{"compound": "tetragonal ordered In2.5Ga0.5S4", "space_group": "I-4", "system": "at a pressure of 8 GPa", "method": "DFT-r2SCAN", "cell parameter a [Å]": 8.467, "c [Å]": 7.555, "mass density [g cm⁻³]": 5.521, "mean nearest-neighbour distance [Å]": 2.514, "shortest In–neighbor distance in the first coordination shell [Å]": 2.513, "longest In–neighbour distance in the first coordination sphere [Å]": 2.793}
{"compound": "monoclinic Mg2La3Ag", "space_group": "C2/m", "system": "yttrium replacing lanthanum (next to 4 Ag, 6 La and 4 Mg), 1 of 12 replaced", "method": "DFT-r2SCAN", "cell parameter a [Å]": 5.553, "unit cell dimension b [Å]": 16.54, "c [Å]": 3.889, "average of the 14 shortest interatomic distances from the doping site [Å]": 3.556, "volume change per atom [%]": -1.194}
{"compound": "tetragonal ordered Ga0.6Al0.4N", "space_group": "I-4m2", "system": "at a pressure of 6 GPa", "method": "DFT-r2SCAN", "cell parameter a [Å]": 3.121, "c [Å]": 22.00, "mass density [g cm⁻³]": 5.165, "mean nearest-neighbour distance [Å]": 1.902, "shortest Ga–neighbor distance in the first coordination shell [Å]": 1.926, "longest Ga–neighbour distance in the first coordination sphere [Å]": 1.933}
{"compound": "cubic GdPd3", "space_group": "Pm-3m", "method": "r²SCAN+rVV10", "cell parameter a [Å]": 4.093, "expt.": "a = 4.092 Å (cubic AuCu3 type, 300 K, powder X-ray diffraction)"}
{"compound": "WC-type MoP", "method": "DFT-r2SCAN", "cell parameter a [Å]": 3.238, "c [Å]": 3.180, "mass density [g cm⁻³]": 7.300, "mean nearest-neighbour distance [Å]": 2.454, "expt.": "a = 3.23, c = 3.2 Å (WC type), density 7.34 g/cm³"}
{"compound": "C40 TaSi2", "system": "at a pressure of 10 GPa", "method": "DFT-r2SCAN", "cell parameter a [Å]": 4.698, "c [Å]": 6.476, "mass density [g cm⁻³]": 9.544, "mean nearest-neighbour distance [Å]": 2.532, "average Si-site bond length (10 nearest neighbors) [Å]": 2.644, "expt.": "TaSi2 (CrSi2 type, P6222) at ambient pressure: a = 4.773, c = 6.552 Å; TaSi2 (hexagonal, P6222) at ambient pressure: density 9.07 g/cm³ (X-ray density)"}
{"compound": "orthorhombic Mg6ZnAl", "space_group": "Cmmm", "system": "ordered P4/mmm structure", "method": "DFT-r2SCAN", "cell parameter a [Å]": 6.067, "unit cell dimension b [Å]": 6.127, "c [Å]": 8.659, "mass density [g cm⁻³]": 2.458, "mean nearest-neighbour distance [Å]": 3.033}
{"compound": "hexagonal Zr3Ti3GaSb2", "space_group": "P-62m", "method": "DFT-r2SCAN", "cell parameter a [Å]": 7.253, "c [Å]": 3.935}
{"compound": "triclinic ordered Ga0.375Al0.625P0.5As0.5", "space_group": "P1", "system": "tin replacing gallium (site 3 of 3), 1 of 6 replaced", "method": "DFT-r2SCAN", "cell parameter a [Å]": 3.989, "unit cell dimension b [Å]": 8.805, "c [Å]": 10.45, "average of the 4 shortest interatomic distances from the doping site [Å]": 2.601, "volume change per atom [%]": 1.657}
{"compound": "Ni3B", "space_group": "Pnma", "method": "HSEsol", "cell parameter a [Å]": 5.034, "unit cell dimension b [Å]": 6.539, "c [Å]": 4.316, "expt.": "a = 5.227, b = 6.613, c = 4.39 Å (powder XRD, on the paper's own axes)"}
{"compound": "tetragonal ordered InP0.25As0.5Sb0.25", "space_group": "P-42m", "method": "DFT-r2SCAN", "cell parameter a [Å]": 6.174, "c [Å]": 6.166}
{"compound": "PdZn3", "space_group": "Cmcm", "method": "DFT-r2SCAN", "cell parameter a [Å]": 5.363, "unit cell dimension b [Å]": 9.424, "c [Å]": 4.426, "mass density [g cm⁻³]": 8.984, "mean nearest-neighbour distance [Å]": 2.653}
{"compound": "orthorhombic WTiIr2O8", "space_group": "Cmm2", "system": "+0.5% (100) biaxial strain", "method": "DFT-r2SCAN", "cell parameter a [Å]": 6.616, "unit cell dimension b [Å]": 6.754, "c [Å]": 5.945, "mass density [g cm⁻³]": 9.303, "mean nearest-neighbour distance [Å]": 1.932, "shortest O–neighbor distance in the first coordination shell [Å]": 1.866}
{"compound": "monoclinic AgZnInSe3", "space_group": "Cm", "method": "DFT-PBEsol", "cell parameter a [Å]": 13.81, "unit cell dimension b [Å]": 4.140, "c [Å]": 5.949, "mass density [g cm⁻³]": 5.676, "mean nearest-neighbour distance [Å]": 2.486, "conventional-cell β [°]": 115.4}
{"compound": "Hf2TaMoSi2", "space_group": "Pmc21", "method": "DFT-r2SCAN", "cell parameter a [Å]": 3.532, "unit cell dimension b [Å]": 8.304, "c [Å]": 6.934, "mass density [g cm⁻³]": 11.27, "mean nearest-neighbour distance [Å]": 2.607, "minimum interatomic distance [Å]": 2.529}
{"compound": "orthorhombic Si2CSn", "space_group": "Pmm2", "system": "at a pressure of 1.5 GPa", "method": "DFT-r2SCAN", "remark": "doubtful", "cell parameter a [Å]": 4.038, "c [Å]": 7.343, "shortest C–neighbor distance in the first coordination shell [Å]": 1.932, "relative volume change [%]": -3.501}